compound	symmetry	case	functional	result	expt.
monoclinic NiF3	No. 12	-	r²SCAN+U+rVV10	average Ni Bader charge 1.73 e; average F Bader charge -0.58 e	-
Tl2MnPaS4	P2/m	-	DFT-r2SCAN	formation enthalpy -1.13 eV per atom	-
orthorhombic In6Ti5Hf(001) surface	No. 71	6.3 Å thick layer	DFT-r2SCAN	average nearest-neighbor distance 2.948 Å; film thickness t from the outermost nuclear positions 4.551 Å; minimum interatomic distance 2.903 Å	-
cubic ReNiBa2O6	No. 225	-	DFT-r2SCAN	E_above_hull 31 meV atom⁻¹; cohesive energy 5.64 eV per atom; density 7.85 g/cm^3; energy of formation including the spin-orbit interaction -2.312 eV per atom	-
RhNbO4	P2/c	(001) surface, 10.2 Å film	DFT-r2SCAN	γ_surf 1.59 J/m2	-
Hg2RhF8	P-1	-	r²SCAN shifted to the HSE06 gap	index of refraction at 589 nm along a principal axis tilted 41° from b 1.77; n (λ = 589 nm, E at 37° to c) 1.91; refractive index at 589 nm in a direction 12° from the a axis 2.06	-
Cu2ZnSiSe2S2	C2	holes	HSE06+SOC	S (900 K, doping 1e+18 cm⁻³) 746 μV K⁻¹; S (900 K, doping 1e+19 cm⁻³) 548 μV K⁻¹; S (900 K, doping 1e+20 cm⁻³) 354 μV K⁻¹; S (900 K, doping 1e+21 cm⁻³) 181 μV K⁻¹	-
tetragonal Ni2MgY2	No. 127	-	DFT-r2SCAN	Y 4d projected DOS at the Fermi level (states/eV per Y atom) 0.95; Ni 3d projected DOS at the Fermi level (states/eV per Ni atom) 0.40	-
rhombohedral SnInTe2	No. 166	-	r²SCAN+rVV10	average In Bader charge 0.67 e; average Sn Bader charge 0.67 e; average Te Bader charge -0.67 e	-
rutile MgF2	-	under biaxial strain of +3% in the (110) plane	DFT-HSE06	calculated smallest direct gap 9.091 eV	unstrained MgF2 (P42/mnm): optical gap = 11.8 eV (single crystal)
hexagonal RbBa4As3O12	No. 173	-	r²SCAN0	ε∞ 2.62; lowest optical phonon frequency ω_opt(Γ) -37 1/cm; highest Γ-point phonon frequency including LO–TO splitting 905 1/cm	-
M-TaNdO4	-	-	DFT-r2SCAN	maximum phonon frequency 831 1/cm; highest zone-centre LO frequency 831 1/cm; centroid of the phonon DOS 353 1/cm; ΘD from the first moment of the phonon DOS 677 K; largest gap in the vibrational density of states (VDOS) 24 1/cm; zero-point vibrational energy 65.6 meV atom⁻¹	-
monoclinic Cu2PtNi6	No. 12	-	DFT-r2SCAN	Ni 3d projected DOS at the Fermi level (states/eV per Ni atom) 1.15; Pt 5d projected DOS at the Fermi level (states/eV per Pt atom) 0.60; Cu 3d projected DOS at the Fermi level (states/eV per Cu atom) 0.27	-
Nb3Au2	I4/mmm	-2.4% biaxial strain in the (001) plane	DFT-PBEsol	volume per atom 16.9 A^3/atom	unstrained Nb3Au2 (I4/mmm): volume = 17.34 Å³/atom (diffraction)
BaNi2Al9	P6/mmm	-	DFT-r2SCAN	lightness (L*) 84; a* coordinate in CIELAB color space 0.00; b* value 1; CIELAB chroma 1	-
SrCu2In5	Immm	-	DFT-r2SCAN	absorption cross section per unit volume of a small sphere in water from 400 to 700 nm 12 μm²/μm³; absorption cross section per unit volume of a small sphere in water from 700 to 1350 nm 2.9 μm²/μm³	-
cubic Ti2Nd2O7	No. 227	-	DFT-r2SCAN	density 5.99 g/cm^3; energy relative to competing phases 45 meV atom⁻¹	Ti2Nd2O7 (P21/m): density = 5850 kg/m³
ThNiAs	I41md	-	DFT-r2SCAN	D(EF) with spin-orbit interaction 0.66 per eV per atom	-
tetragonal AgSc2YO	No. 123	-	DFT-r2SCAN	bulk modulus 100 GPa	-
tetragonal ordered Mg0.5Zn0.5Te	No. 115	2/2 superlattice	DFT-r2SCAN	volume per atom 31.1 A^3/atom	-
CoIn2GeO6	R3	-	r²SCAN+U	minimum germanium–oxygen bond distance d_min 1.88 Å; minimum cobalt–oxygen bond distance d_min 2.03 Å; minimum indium–oxygen bond distance d_min 2.10 Å	-
monoclinic La4As3Se	No. 13	Vac_Se^0, simulation box of 32 atoms	DFT-PBEsol	density of states within about 0.4 eV of the Fermi energy 0.389 states/eV per atom	-
monoclinic V6PbO11	No. 12	-	r²SCAN+U	volume per atom 10.8 A^3/atom	V6PbO11 (P63/mmc): volume = 10.66 Å³/atom (diffraction)
hexagonal SnMgSr	No. 186	-	DFT-r2SCAN	formation enthalpy -0.62 eV per atom	-